Measured properties

When BaB2H14N2 (Pnc2, 38 atoms per cell, 248 K, diffraction) is measured, the unit cell volume is 396.1 Å³. When YIrGe (Pnma, Z = 4) is measured, the unit cell volume is 222.7 Å³. Researchers measured Na10SrSn12 (I-43m, 46 atoms per cell, 293 K, diffraction) and found that its unit cell volume is 1412 Å³. When C10H8ClN3O2 (P-1, 48 atoms per cell, 294 K, diffraction) is measured, the unit cell volume is 541.9 Å³. When GaNi3 (AuCu3 type, Pm-3m, 4 atoms per cell) is measured, the unit cell volume is 46.08 Å³. When LaNi3 (hexagonal, R-3m, hexagonal axes, Z = 9) is measured, the unit cell volume is 561.4 Å³. When Ag7AsS6 (P213, Z = 4, diffraction) is measured, the unit cell volume is 1149 Å³. Researchers measured Zn4B6SO12 (I-43m, 46 atoms per cell, 80 K, diffraction) and found that its unit cell volume is 445 Å³. When SrSeO4 (P21/c, 24 atoms per cell, diffraction) is measured, the unit cell volume is 348.4 Å³. When Mo3C9S22 (P-3, Z = 2, 233 K, diffraction) is measured, the unit cell volume is 2146 Å³. When Cs2TlVF6 (elpasolite, Fm-3m, 40 atoms per cell, powder diffraction) is measured, the unit cell volume is 787.4 Å³. Researchers measured Nb2Bi2PbO9 (Cmc21, 56 atoms per cell, diffraction) and found that its unit cell volume is 772 Å³. When SrP2O6 (P21/c, 72 atoms per cell, diffraction) is measured, the unit cell volume is 990.4 Å³. When LaB4 (UB4 type, P4/mbm, 20 atoms per cell, single crystal, 293 K, X-ray diffraction) is measured, the unit cell volume is 224.3 Å³. Researchers measured Cr2(CN2)3 (R-3c, hexagonal axes, 66 atoms per cell, 220 K, neutron powder diffraction) and found that its unit cell volume is 727.8 Å³. Researchers measured LaN (rock-salt, Fm-3m, 8 atoms per cell) and found that its unit cell volume is 147.2 Å³. When Zr3SnC2 (P63/mmc, Z = 2) is measured, the unit cell volume is 194.2 Å³. Researchers measured Ti3Ir (A15, Pm-3n, Z = 2) and found that its unit cell volume is 125.8 Å³. When YbFe2Ge2 (CeAl2Ga2 type, I4/mmm, Z = 2) is measured, the unit cell volume is 161.7 Å³. When Ba5Gd8Co4O21 (I4/m, Z = 2, 298 K, diffraction) is measured, the unit cell volume is 1114 Å³. When Bi2O3 (β, P-421c, 20 atoms per cell) is measured, the unit cell volume is 337.6 Å³. Researchers measured ZnF2 (tetragonal, P42/mnm, 6 atoms per cell) and found that its unit cell volume is 70.39 Å³. When Na3B6NO13 (Pnma, Z = 4, diffraction) is measured, the unit cell volume is 968.2 Å³. Researchers measured SrMoO4 (tetragonal, I41/a, Z = 4) and found that its unit cell volume is 345.1 Å³.